Calculated properties

compound, space group, system, lab value, functional, computed band gap [eV]
Ag2Cu3Al2, C2/m, "(001) surface, 20.8 Å film", -, vdW-DF2, 0.0
NaPd₆InO₈, "Pm3̄, No. 200", -, -, HSE06, 0.6
ordered Cd₀.₂₅Zn₀.₇₅Se, "I4̄2m, No. 121", -, "Cd0.25Zn0.75Se (alloy, F-43m): band gap = 2.46 eV (film, 15 K, photoluminescence)", G0W0 with spin-orbit coupling, 2.3
FeTaF₆, "Fm3̄m, No. 225", -2% [001] uniaxial strain, -, TM, 0.0